Task: estimate the r2SCAN result for half-Heusler TiPtGe.
Answer: lattice parameter a 5.950 angstrom, density 9.951 g/cm^3, mean nearest-neighbour distance 2.576 angstrom and mean interatomic distance between germanium and its 4 nearest neighbouring atoms 2.576 angstrom
Experiment gives it a = 5.935 Å (powder, diffraction).

Task: estimate the r2SCAN result for indium on the tin site in stannite-type MgCu$_2$SnSe$_4$ (substitution level 1/4).
Answer: lattice parameter a 5.779 angstrom, cell parameter along the c axis 11.49 angstrom, ⟨d⟩ from the doped site to its 4 NNs 2.596 angstrom and volume change per atom -0.078 %

Task: estimate the PBEsol result for cubic Gd$_3$ScO [Pm$\bar{3}$m] (at 1.5 gigapascals) (remark: not the ground state).
Answer: lattice parameter a 4.793 angstrom, density 8.034 g/cm^3, mean nearest-neighbour distance 2.595 angstrom, shortest O–neighbor distance in the first coordination shell 2.396 angstrom, maximum distance from O to its first-shell neighbors 2.396 angstrom and ΔV/V -2.090 %

Q: What does PBE give for monoclinic Cs$_2$ZnGe$_3$S$_8$ [P2$_1$/c]?
A: The lattice parameter a is 7.378 angstrom, the b is 17.206 angstrom, the cell parameter along the c axis is 15.798 angstrom and the crystallographic angle β is 120.26 degrees.

Q: What does r2SCAN give for oxygen on the nitrogen site (next to 2 In, 2 Sc and 2 Y) in tetragonal ordered YSc$_{1.5}$In$_{1.5}$N$_4$ [P$\bar{4}$m2] (substitution level 1/16)?
A: The lattice parameter a is 4.670 angstrom, the cell parameter along the c axis is 9.368 angstrom, the ⟨d⟩ from the doped site to its 6 NNs is 2.386 angstrom and the volume change per atom is 0.284 %.

Task: estimate the r2SCAN result for rhombohedral ordered Sc$_{0.5}$Al$_{0.5}$N [R3m].
Answer: lattice parameter a 3.252 angstrom, cell parameter along the c axis 32.47 angstrom, density 3.348 g/cm^3 and mean nearest-neighbour distance 1.958 angstrom

Task: estimate the r2SCAN result for Mo3Pt2N [P4132].
Answer: lattice parameter a 6.853 angstrom, density 14.28 g/cm^3, mean nearest-neighbour distance 2.303 angstrom and shortest interatomic contact 2.155 angstrom

Q: What does r2SCAN give for aluminum on the silicon site in monoclinic MgSnSi$_2$O$_7$ [C2] (substitution level 1/6)?
A: The lattice parameter a is 6.366 angstrom, the b is 8.502 angstrom, the cell parameter along the c axis is 4.769 angstrom, the ⟨d⟩ from the doped site to its 4 NNs is 1.764 angstrom and the volume change per atom is 1.196 %.